First-principles data

r2SCAN+rVV10 run on Rb2AgH3 (space group Fmmm) finished: splitting of the top two valence bands = 0.16 eV
r2SCAN+rVV10 run on Cs3SrGe2Cl9 (space group P-3m1) finished: main component Vzz of the EFG tensor at Sr = -0.26 ×10²¹ V/m², Sr-site field-gradient asymmetry parameter = 0.00, magnitude of the Sr quadrupole coupling constant = 1.93 MHz, highest ν_NQR(Sr) = 0.322 MHz, main component Vzz of the EFG tensor at Ge = 0.083 ×10²¹ V/m², Ge-site field-gradient asymmetry parameter = 0.00
DFT (PBEsol) run on Y6Te3Se2 (space group C2/m), neutral Y vacancy (next to 3 Se and 3 Te), 33-atom cell, from the pure elements finished: formation energy E_f = 1.40 eV
r2SCAN+rVV10 run on TiW(110) [bcc (110)]/HgCdO2(100) interface (remark: this method failed a lab check: work of separation) finished: ideal work of separation (W_sep) = 4.66 J/m²
GLLB-SC run on Mg3BeTe4 (space group P-43m) finished: calculated direct band gap = 4.299 eV
r2SCAN-L run on LiMgPdSn-type MnFeCoSi finished: magnetic moment per atom = 1.00 μ_B/atom; vs lab value: saturation moment per atom 0.8825 μB (single crystal, 50 K, magnetometry)
vdW-DF-C09 run on MoPt3S8 (space group C2/m) (remark: not the ground state; doubtful: it includes the strain energy of another functional's geometry) finished: formation energy per atom = -0.51 eV per atom
HSE06 hybrid DFT run on monoclinic Al1 Rb1 S2 (space group No. 15) finished: lowest photon energy hν with α ≥ 10 μm⁻¹ = 5.485 eV, reflectivity at 589 nm = 9.476 %, RI at 589 nm = 1.889, imaginary part of the refractive index at 589 nm = 0.000, RI at 193 nm = 2.759, imaginary part of the refractive index at 193 nm = 0.607
r2SCAN meta-GGA run on CeU3Np2S6 (space group C2/m) finished: calculated fundamental gap including spin–orbit effects = 0.00 eV
r2SCAN meta-GGA run on Li8TaNb7O24 (space group R3) finished: conduction-band Fröhlich electron–phonon coupling constant = 4.05, electron polaron binding energy = 363 meV, hole Fröhlich coupling constant = 4.35, hole polaron stabilization energy = 392 meV, effective LO phonon energy ħω_LO = 85 meV
r2SCAN+rVV10 with HSE06 band edges run on tetragonal indium sesquitelluride (In2Te3) (space group No. 109), I atom occupying a Te lattice site (I_Te), site 4a: 0 0 0.61 finished: N_unpaired (q = +1) = 0.00, N_unpaired (q = 0) = 1, N_unpaired (q = -1) = 0.00
r2SCAN meta-GGA run on tetragonal Al1 Nb5 Sn2 (space group No. 140) finished: mean Bader charge on niobium atoms = 0.46 e, mean Bader charge on aluminum atoms = -0.31 e, mean Bader charge on tin atoms = -1.00 e
r2SCAN meta-GGA run on MnFeAlSi (space group Pmmm) finished: ρλ along the worst axis = 24.7 ×10⁻¹⁶ Ω m²
r2SCAN meta-GGA run on orthorhombic Nb6 Ta1 W5 (space group No. 71) finished: Ta 5d PDOS at EF (states/eV/Ta atom) = 1.19, Nb 4d PDOS at EF (states/eV/Nb atom) = 0.65, W 5d PDOS at EF (states/eV/W atom) = 0.65
r2SCAN+rVV10 run on TlHgAsS3 (space group Cmce) finished: splitting of the top two valence bands = 0.00 eV
r2SCAN meta-GGA run on monoclinic Bi6 Hf1 O16 P2 (space group No. 5) finished: largest component of the Pockels tensor = 4.36 pm/V, max. electro-optic FOM (n³r) = 45.5 pm/V, maximum electro-optic figure of merit n³r/ε (ε along the field) = 1.18 pm/V
r2SCAN+U run on CuFeCrO4 (space group P4122) finished: cell volume per atom = 10.4 A^3/atom
OFR2 run on orthorhombic Mg1 Pt3 (space group No. 65), Cd atom occupying a Mg lattice site (Cd_Mg), on 1 of 8 sublattice sites finished: density of electronic states g(E) within roughly 0.4 eV on either side of the Fermi level = 0.672 states/eV per atom
r2SCAN meta-GGA run on Y2Cr2C3 (space group C2/m) finished: main component Vzz of the EFG tensor at Y = -8.17 ×10²¹ V/m², Y-site field-gradient asymmetry parameter = 0.61, main component Vzz of the EFG tensor at Cr = 1.19 ×10²¹ V/m², Cr-site field-gradient asymmetry parameter = 0.25, magnitude of the Cr quadrupole coupling constant = 4.31 MHz, highest ν_NQR(Cr) = 2.18 MHz
r2SCAN+rVV10 run on cubic Ag3 Ge3 P6 Sn2 (space group No. 217), (411) surface (remark: perhaps lowered by a distortion) finished: surface energy σ = 1.10 J/m²
r2SCAN meta-GGA run on rhombohedral Al1 B2 Ga2 Sb5 (space group No. 160) finished: lowest ω_opt(Γ) (< 0 if imaginary) = 38.57 cm^-1
r2SCAN meta-GGA run on orthorhombic Al9 Ru2 Y3 (space group No. 71), neutral Al-site vacancy (V_Al) (8-fold site), vs. pure elements, 28 atoms/cell finished: formation energy E_f = 2.21 eV
r2SCAN meta-GGA run on wurtzite boron monophosphide, under biaxial strain of +2.25% in the (11-20) plane finished: calculated band gap = 1.23 eV; vs lab value: unstrained BP (F-43m): band gap 2.0 eV (298 K)
r2SCAN meta-GGA run on tetragonal Cu1 Ge2 La1 Pd1 (space group No. 119) finished: mean imaginary dielectric constant ε₂ due to interband transitions at wavelengths of 800 to 2500 nm = 17
mTASK run on orthorhombic C2 N2 S1 (space group No. 64) finished: calculated band gap = 5.11 eV
r2SCAN+rVV10 run on fluorite zirconium oxide (remark: without LO-TO splitting) finished: ω_max(Γ) = 579 cm^-1; vs lab value: ZrO2 (monoclinic, P21/c): highest zone-centre phonon 757 cm⁻¹ (highest Raman-active mode, Raman spectroscopy)
r2SCAN meta-GGA run on OsAl (space group Pm-3m) finished: electronic DOS at the Fermi energy = 0.62 per eV per atom
r2SCAN shifted to the HSE06 gap run on berlinite (aluminum orthophosphate) (space group No. 152) finished: refractive index in the long-wavelength limit = 1.51, electronic dielectric constant = 2.29, RI at 589 nm = 1.52, long-wavelength birefringence = 0.003, birefringence value (Δn) at λ = 589 nm = 0.004, Abbe's number = 92; vs lab value: refractive index 1.529 (berlinite, hexagonal, at 589 nm), electronic permittivity 2.35 (along c, optical value quoted from Weber's handbook)
r2SCAN+rVV10 with HSE06 band edges run on Pnma MoO3(100) on R-3m Bi2Te3(0001) finished: VBM of MoO3 relative to Bi2Te3 = -2.50 eV
r2SCAN + spin-orbit coupling run on tetragonal Ge1 P4 Sn1 Zn2 (space group No. 82), hole-type charge carriers finished: absolute Seebeck coefficient S(T = 300 K) at doping level N = 1e+18 cm⁻³ = 521 μV K⁻¹, absolute Seebeck coefficient S(T = 300 K) at doping level N = 1e+19 cm⁻³ = 327 μV K⁻¹, absolute Seebeck coefficient S(T = 300 K) at doping level N = 1e+20 cm⁻³ = 157 μV K⁻¹, absolute Seebeck coefficient S(T = 300 K) at doping level N = 1e+21 cm⁻³ = 42 μV K⁻¹
r2SCAN + spin-orbit coupling run on SrZnO2 (space group P3121), electrons finished: absolute Seebeck coefficient S(T = 300 K) at doping level N = 1e+18 cm⁻³ = -369 μV K⁻¹, absolute Seebeck coefficient S(T = 300 K) at doping level N = 1e+19 cm⁻³ = -182 μV K⁻¹, absolute Seebeck coefficient S(T = 300 K) at doping level N = 1e+20 cm⁻³ = -54 μV K⁻¹
r2SCAN + spin-orbit coupling run on Li3Ba2TaN4 (space group C2/c), holes finished: (S²σ/τ)_max at T = 300 K = 21 ×10¹⁰ W/(m K² s), (S²σ/τ)_max at T = 600 K = 28 ×10¹⁰ W/(m K² s), (S²σ/τ)_max at T = 900 K = 29 ×10¹⁰ W/(m K² s)